r2SCAN+rVV10 run on Hf2SbSe6 (space group C2/m) finished: enthalpy of formation = -1.07 eV atom⁻¹
r2SCAN+rVV10 run on Rh (111)/TiSi (210) (FeB type) interface finished: equilibrium interfacial distance d0 = 1.69 Å
r2SCAN+rVV10 run on Zr3Sn2Se8 (space group C2/m, monoclinic) finished: modulus of rigidity = 15.2 GPa, Young's modulus E = 40.5 GPa, Poisson ratio (ν) = 0.33, ρ_calc = 5.29 g/cc, bulk modulus = 40.2 GPa, universal anisotropy = 3.9
HSE06 run on Sr2NpN3 (space group Cmc21, orthorhombic) finished: theoretical band-gap energy = 2.04 eV
r2SCAN+U run on kagome-staircase nickel orthovanadate(010) surface, half a plane of NiO2 termination above NiVO2, from the bulk band edges finished: surface ionisation energy = 6.65 eV
r²SCAN run on Ba7H12Cl2 (space group P-6, hexagonal) finished: enthalpy of formation = -0.99 eV atom⁻¹
r²SCAN run on Heusler Co2VAl finished: enthalpy of formation = -0.44 eV atom⁻¹
r2SCAN+rVV10 run on C15 HfMo2 (100) on top of tetragonal Na3PaF8 (001) (remark: this method failed a lab check: work of separation) finished: W_sep = 1.29 J/m^2
r²SCAN run on NaErGeO4 (space group Pnma) finished: elastic modulus c11 = 178 GPa, elastic modulus c12 = 65.4 GPa, elastic modulus c13 = 74.9 GPa, elastic modulus c22 = 162 GPa, elastic modulus c23 = 60.0 GPa, elastic modulus c33 = 176 GPa
r²SCAN run on Ra2SrReO6 (space group R-3, rhombohedral) finished: hull distance = 0.0 meV atom⁻¹, cohesive energy (E_coh) = 5.58 eV atom⁻¹, ρ_calc = 8.40 g/cc, formation enthalpy with spin-orbit coupling = -2.644 eV atom⁻¹
MS-PBEl run on TaTe2H (space group R3m, rhombohedral) finished: electron effective mass = 0.42 m_0
r2SCAN + SOC run on O3-NaScO2, electrons finished: max. power factor/τ (T = 300 K) = 16 ×10¹⁰ W/(m K² s), max. power factor/τ (T = 600 K) = 44 ×10¹⁰ W/(m K² s), max. power factor/τ (T = 900 K) = 72 ×10¹⁰ W/(m K² s)
r²SCAN run on Sr3Ni4P4 (space group Immm, orthorhombic) finished: L* = 69, CIE 1976 a* coordinate = 2, CIELAB yellow-blue coordinate b* = 3, chroma (C*ab) = 3
an optimally tuned hybrid (PBE-based, with a spin-orbit correction) run on K4TlAgS4 (space group I222, orthorhombic) finished: min. direct gap minus Eg (optimally tuned hybrid DFT) = 0.00 eV
r2SCAN+rVV10 run on SbTe2Se6(40-1) surface (space group C2/m, monoclinic), Se termination above Te, Se, Se and Sb finished: azimuthally averaged tensile surface stress = 0.0 N/m
r2SCAN+U+rVV10 run on Ni(O2)Cl (space group P-1) finished: electronic density of states at the Fermi level N(EF) = 0.36 per eV per atom
r2SCAN+U run on CaV4O10 (space group Pmm2) finished: ω_max = 1100 1/cm, zone-center wavenumber νLO of the highest longitudinal mode = 1090 1/cm, mean phonon frequency = 407 1/cm, Debye characteristic temperature from the first moment of the phonon spectrum = 780 K, largest gap in the vibrational density of states (VDOS) = 46 1/cm, ZPVE = 75.6 meV atom⁻¹
r²SCAN run on CeNiSnH (space group Pnma, orthorhombic) finished: volume-normalized absorption cross section of a small nanosphere in water (400–700 nm) = 15 μm²/μm³, volume-normalized absorption cross section of a small nanosphere in water (700–1350 nm) = 4.8 μm²/μm³
r²SCAN run on Cr3SnN (space group P-4m2) finished: single-axis rms displacement u_rms (Cr, 298 K) = 0.086 Å, single-axis rms displacement u_rms (Sn, 298 K) = 0.082 Å, single-axis rms displacement u_rms (N, 298 K) = 0.074 Å
r2SCAN + SOC run on InAl2N3 (space group Cc, monoclinic), holes finished: Seebeck coefficient S at T = 900 K and doping concentration 1e+18 cm⁻³ = 807 uV/K, Seebeck coefficient S at T = 900 K and doping concentration 1e+19 cm⁻³ = 609 uV/K, Seebeck coefficient S at T = 900 K and doping concentration 1e+20 cm⁻³ = 412 uV/K, Seebeck coefficient S at T = 900 K and doping concentration 1e+21 cm⁻³ = 220 uV/K
optB86b-vdW run on L12 HfPt3 (space group Pm-3m) finished: mean atomic volume = 16.1 Å³ per atom [experimental value: HfPt3 (P63/mmc): volume 15.83 Å³/atom (diffraction)]
Boltzmann equation in PET-MAD, on a structure that the potential relaxed and DFT didn't run on GaAlO3 (space group C2/m, monoclinic), temperature: 300 finished: coherence fraction κC/κL at room temperature (MLIP, BTE) = 1.27 %, four-phonon scattering rate normalized to the total rate for heat-carrying phonons at room temperature (BTE with MLP force constants) = 3.1 %, phonon MFP at 50% of cumulative κL at room temperature from the Boltzmann transport equation with an MLIP = 61.5 nm, lattice thermal conductivity along the a axis at room temperature from the Boltzmann transport equation with a machine learning interatomic potential = 18.41 W/(m·K), b-axis lattice thermal conductivity at room temperature (machine-learned interatomic potential, phonon BTE) = 33.83 W/(m·K), c-axis phonon thermal conductivity κph at room temperature (Boltzmann transport equation, MLFF) = 22.21 W/(m·K)
r²SCAN run on Mg6NiCoO8 (space group P4/mmm, tetragonal) finished: Néel temperature = 151 K, mean-field ordering temperature = 442 K, Curie–Weiss temperature = -301 K
r²SCAN run on BiGaO3(01-11) surface (space group P31, trigonal) finished: γ_surf = 0.95 J/m^2
r²SCAN run on Li4MgGe2S7 (space group Cc, monoclinic) finished: mean atomic volume = 20.6 Å³ per atom
r2SCAN shifted to the HSE06 gap run on Pr2TiO5 (space group Pnma) finished: zero-frequency electronic refractive index = 1.99, high-frequency dielectric constant ε∞ = 3.95, optical constant n at 589 nm = 2.03, birefringence in the long-wavelength limit = 0.016, birefringence at 589 nm = 0.016, Abbe number = 36
r²SCAN run on Mg6Ga5Ge (space group Cmmm, orthorhombic) finished: bare intraband plasma frequency ħω_p = 8.87 eV, lowest of the three principal unscreened plasma energies = 8.20 eV, energy of the lowest plasmon mode = 13.45 eV, plasmonic figure of merit −ε′/ε″ at 633 nm = 1.8, fraction of incident sunlight absorbed by an opaque specimen = 17 %, visible light transmittance of a 10 nm film = 24 %
PET-OMat-S (machine-learned potential) run on MgTiPtCu (space group F-43m, cubic) finished: lowest ω_opt(Γ) (< 0 if imaginary) = 88.45 1/cm
HSE06 run on Na2Sr2MoO6 (space group C2/m, monoclinic) finished: theoretical direct gap Eg^dir = 4.02 eV, theoretical band gap including spin-orbit coupling = 4.02 eV
r²SCAN run on NdMnGeH(001) surface (space group P4/nmm, tetragonal), half a plane of H termination above Nd finished: azimuthally averaged tensile surface stress = 1.2 N/m
r²SCAN run on Sc3CrPd12 (space group P4/mmm, tetragonal) finished: modulus of rigidity = 58.4 GPa, Young's modulus E = 156 GPa, Poisson ratio (ν) = 0.34, ρ_calc = 9.82 g/cc, bulk modulus = 160 GPa, universal anisotropy = 1.5
HSE06 + SOC run on Cs2Al2O(PO4)2 (space group P-1), holes (remark: The holes are so heavy that they may hop rather than move in bands, which the calculation assumes) finished: Seebeck coefficient S at T = 600 K and doping concentration 1e+18 cm⁻³ = 814 uV/K, Seebeck coefficient S at T = 600 K and doping concentration 1e+19 cm⁻³ = 615 uV/K, Seebeck coefficient S at T = 600 K and doping concentration 1e+20 cm⁻³ = 417 uV/K, Seebeck coefficient S at T = 600 K and doping concentration 1e+21 cm⁻³ = 219 uV/K